{"formula": "V3MoRu2", "sg": "P4/mmm", "xc": "DFT (r2SCAN)", "unscreened Drude plasma frequency ħω_p [eV]": 4.27, "minimum unscreened plasma energy over polarizations [eV]": 3.73, "lowest-energy plasmon [eV]": 11.10, "total solar absorptance of an opaque surface [%]": 35, "T_vis of a 10 nm film [%]": 11, "spectral width of the hyperbolic regime [eV]": 0.00}
{"formula": "BiInTa2O8", "sg": "P-1", "xc": "DFT (r2SCAN)", "VB1–VB2 splitting [eV]": 0.06}
{"formula": "monoclinic Sc₆AsP₂Te₃", "sg": "C2/m, monoclinic", "xc": "DFT (r2SCAN)", "Drude plasma frequency [eV]": 3.51, "root-mean-square Fermi velocity [×10⁵ m/s]": 4.74, "product of resistivity and mean free path [×10⁻¹⁶ Ω m²]": 19.5, "smallest intraband plasma frequency [eV]": 2.05, "largest intraband plasma frequency [eV]": 4.08, "product of resistivity and electron mean free path along the most favourable axis [×10⁻¹⁶ Ω m²]": 14.3}
{"formula": "BaSi2O5", "sg": "Pnma", "xc": "DFT (r2SCAN)", "average electron effective mass [m₀]": 0.49}
{"formula": "orthorhombic Pd₃Ag", "sg": "Cmmm, orthorhombic", "xc": "DFT (r2SCAN)", "zz component of the Ag electric-field-gradient tensor in its principal axis system [×10²¹ V/m²]": 1.84, "Ag-site field-gradient asymmetry parameter": 0.11}
{"formula": "Fe2P-type Ni₂P", "measured": "resistivity = 32 μΩ cm (293 K)", "xc": "DFT (r2SCAN)", "phonon resistivity ρph perpendicular to c at T = 300 K [micro-ohm cm]": 40.88, "e-ph resistivity at 300 K (I ∥ c) [micro-ohm cm]": 43.72, "dimensionless electron–phonon coupling λel-ph": 0.510, "electron mean free path at 300 K [nm]": 3.676}
{"formula": "tetragonal CaAuBi₂", "sg": "P4/nmm, tetragonal", "xc": "r²SCAN+rVV10", "unscreened Drude plasma frequency ħω_p [eV]": 4.79, "minimum unscreened plasma energy over polarizations [eV]": 3.89, "lowest-energy plasmon [eV]": 12.53, "plasmonic quality factor −ε1/ε2 at 633 nm": 0.40, "total solar absorptance of an opaque surface [%]": 32, "T_vis of a 10 nm film [%]": 27}
{"formula": "tetragonal LaPuCd₂As₂O₂", "sg": "P4mm, tetragonal", "xc": "DFT (r2SCAN)", "E_coh [eV per atom]": 4.46, "ρ_calc [g cm⁻³]": 8.07, "ΔEf with SOC [eV per atom]": -1.854}
{"formula": "rhombohedral Sc₃In₃ZrSe₈", "sg": "R-3m, rhombohedral", "case": "tin incorporated on the indium sublattice, optimal growth conditions for forming the defect", "xc": "r²SCAN+rVV10 with HSE06 band edges", "defect formation energy of the +1 charge state for EF at the valence band edge [eV]": 1.15, "defect formation energy of the 0 charge state for EF at the valence band edge [eV]": 1.44, "defect formation energy of the -1 charge state for EF at the valence band edge [eV]": 2.02}
{"formula": "Sr3Al3Ge2SbO14", "sg": "P321", "xc": "DFT (r2SCAN)", "incompressibility [GPa]": 109}
{"formula": "SrPd2Al2", "sg": "I4/mmm", "xc": "DFT (r2SCAN)", "volume-normalized absorption cross section of a small nanosphere in water (400–700 nm) [μm²/μm³]": 37, "volume-normalized absorption cross section of a small nanosphere in water (700–1350 nm) [μm²/μm³]": 2.4}
{"formula": "orthorhombic Zr₃Zn₂Al", "sg": "Cmmm, orthorhombic", "xc": "DFT (r2SCAN)", "Drude plasma frequency [eV]": 3.15, "root-mean-square Fermi velocity [×10⁵ m/s]": 3.64, "product of resistivity and mean free path [×10⁻¹⁶ Ω m²]": 19.2, "smallest intraband plasma frequency [eV]": 2.35, "largest intraband plasma frequency [eV]": 4.04, "product of resistivity and electron mean free path along the most favourable axis [×10⁻¹⁶ Ω m²]": 12.6}
{"formula": "monoclinic Ce₂UPu₃N₆", "sg": "C2/m, monoclinic", "xc": "DFT (r2SCAN)", "m(U) [μ_B]": 0.83}
{"formula": "monoclinic Fe₂PoBr₈", "sg": "C2/m, monoclinic", "xc": "r²SCAN+U+rVV10", "shortest Fe–Br bond length [Å]": 2.34, "shortest Po–Br bond length [Å]": 2.78}
{"formula": "monoclinic Ca₆As₂PI₃", "sg": "C2/m, monoclinic", "xc": "r²SCAN+rVV10", "average electron effective mass [m₀]": 0.45}
{"formula": "cubic WO₃", "sg": "Im-3, cubic", "xc": "DFT (r2SCAN)", "elastic stiffness constant C11 [GPa]": 200, "elastic stiffness constant C12 [GPa]": -32.3, "elastic stiffness constant C44 [GPa]": 75.1}
{"formula": "tetragonal SrCr₂P₂", "sg": "I4/mmm, tetragonal", "xc": "r²SCAN + spin-orbit coupling", "magnetocrystalline anisotropy coefficient [MJ/m³]": 0.32, "magnetic anisotropy energy (MAE) [meV per magnetic atom]": 0.094}
{"formula": "orthorhombic SrCaMgSbP", "sg": "Cmc2₁, orthorhombic", "case": "conduction electrons", "xc": "HSE06 + spin-orbit coupling", "300 K Seebeck coefficient when doped to 1e+18 carriers per cubic centimeter [μV/K]": -397, "300 K Seebeck coefficient when doped to 1e+19 carriers per cubic centimeter [μV/K]": -206, "300 K Seebeck coefficient when doped to 1e+20 carriers per cubic centimeter [μV/K]": -66, "300 K Seebeck coefficient when doped to 1e+21 carriers per cubic centimeter [μV/K]": -22}
{"formula": "trigonal Nb₃V₃C₂N₄", "sg": "P3m1, trigonal", "xc": "DFT (r2SCAN)", "density of electronic states g(E) within roughly 0.4 eV on either side of the Fermi level [states/eV per atom]": 0.536}
{"formula": "orthorhombic CuAlSeS", "sg": "I2₁2₁2₁, orthorhombic", "case": "nitrogen incorporated on the selenium sublattice, optimal growth conditions for forming the defect", "xc": "r²SCAN with HSE06 band edges", "remark": "further charges may be stable", "defect formation energy with EF halfway between the VBM and CBM [eV]": 1.50}
{"formula": "wurtzite-derived ZnSiN₂", "case": "N 1s core level", "xc": "hybrid DFT (HSE06)", "core-electron binding energy (CEBE) measured from the VB top [eV]": 394.47}
{"formula": "monoclinic FeBr₂", "sg": "C2/m, monoclinic", "measured": "FeBr2 (P-3m1): volume = 25.63 Å³/atom (293 K, diffraction)", "xc": "r²SCAN+U+rVV10", "atomic volume [A^3/atom]": 25.5}
{"formula": "Fr2NaGdBr6", "sg": "Fm-3m", "xc": "r²SCAN+rVV10", "atomic volume [A^3/atom]": 36.1}
{"formula": "triclinic C₂₈H₃₄", "sg": "P-1, triclinic", "xc": "r²SCAN+rVV10", "hole effective mass along [110] [m₀]": 1.8, "hole effective mass at 5° from [1−10] [m₀]": 26}